Computed values

## ordered Hf0.8Ti0.2Zn [P4/mmm]
r²SCAN results
Hf 5d projected DOS at the Fermi level (states/eV per Hf atom): 0.38
Ti 3d projected DOS at the Fermi level (states/eV per Ti atom): 0.45
Zn 3d projected DOS at the Fermi level (states/eV per Zn atom): 0.007

## cobalt(II) selenide (CoSe) [P-3m1]
r2SCAN+rVV10 results
electron effective mass for density of states calculations: 2.8 mₑ
effective density of states for electrons at T = 300 K: 1.2e+20 per cm³
separation between the lowest conduction band and the next one of the same spin: 0.05 eV
effective mass of holes: 4.7 mₑ
hole DOS effective mass: 8.8 mₑ
effective DOS Nv (T = 300 K): 6.5e+20 per cm³

## La2W3Si4 [P21/c]
r²SCAN results
average volume of lanthanum atoms by Bader partitioning: 19.4 Å³
average volume of tungsten atoms by Bader partitioning: 18.2 Å³
average volume of silicon atoms by Bader partitioning: 17.3 Å³

## C8H20Cl4Se2Sn [P21/c]
r2SCAN+D3(BJ) results
lattice parameter a: 7.030 Å
cell parameter along the b axis: 11.46 Å
lattice parameter c: 10.20 Å
density: 2.177 g/cm^3
avg. NN distance rNN: 1.333 Å
lattice parameter β (conventional cell): 97.24 degrees
measured: a = 7.124, b = 11.536, c = 10.243 Å (single crystal, 120 K, single-crystal X-ray diffraction, on the paper's own axes)

## VFe2Be [Fm-3m]
r²SCAN results
net magnetic moment μ: 0.24 μ_B/atom

## BaCaGe4Se10 [P1]
SevenNet-l3i5 (machine-learned potential) results
lowest Γ-point phonon frequency excluding acoustic modes (imaginary reported as negative): 28.60 cm-1

## CsAgThSe3 [Cmcm]
r2SCAN+SOC results
valence-band spin splitting: 0.00 meV
valence-band spin-splitting strength αv: 0.00 eV Å
SOC-induced conduction-band spin splitting: 0.00 meV
conduction-band spin-splitting constant α: 0.00 eV Å

## CaY2Cu6 [P6/mmm]
r²SCAN results
ε2 at 0.5 eV excluding the intraband (Drude) term: 95
ε2 at 0.75 eV excluding the intraband (Drude) term: 42
ε2 at 1 eV excluding the intraband (Drude) term: 35
ε2 at 1.25 eV excluding the intraband (Drude) term: 24
ε2 at 1.5 eV excluding the intraband (Drude) term: 17
ε2 at 2 eV excluding the intraband (Drude) term: 8.8

## Fr8Sb2Te [Immm]
r2SCAN+rVV10 results
energy above the hull (EAH): 0.0 meV atom⁻¹
density: 6.17 g/cm^3
formation energy per atom including spin-orbit coupling: -0.690 eV per atom

## ScCo2Al [P4/mmm]
r²SCAN results
V/N: 13.3 Å^3/atom

## TlAgMnBr6 [P312]
r2SCAN+U+rVV10 results
average QTAIM charge of Tl: 1.09 e
average QTAIM charge of Ag: 0.58 e
average QTAIM charge of Mn: 1.37 e
average QTAIM charge of Br: -0.51 e

## Hf2FePtBi2 [I-42d], temp. 300 K
r²SCAN results
lattice thermal conductivity along the a axis within a single 100 nm grain: 4.2 W/mK
lattice thermal conductivity along the b axis within a single 100 nm grain: 4.2 W/mK
κL ∥ c (within one 100 nm grain): 3.9 W/mK

## aurous sulfide (Au2S) [Pn-3m]
HSE06 results
calculated energy band gap: 2.89 eV

## LaNi6Al6 [Immm]
r²SCAN results
ε2 at 0.5 eV excluding the intraband (Drude) term: 74
ε2 at 0.75 eV excluding the intraband (Drude) term: 54
ε2 at 1 eV excluding the intraband (Drude) term: 45
ε2 at 1.25 eV excluding the intraband (Drude) term: 32
ε2 at 1.5 eV excluding the intraband (Drude) term: 24
ε2 at 2 eV excluding the intraband (Drude) term: 16

## carbon disulphide (CS2) [P42/mnm], 0.5 GPa
HSE12s results
calculated energy band gap: 3.56 eV

## ordered Sn0.6Ge0.4 [R3m]
r²SCAN results
calculated energy band gap: 0.00 eV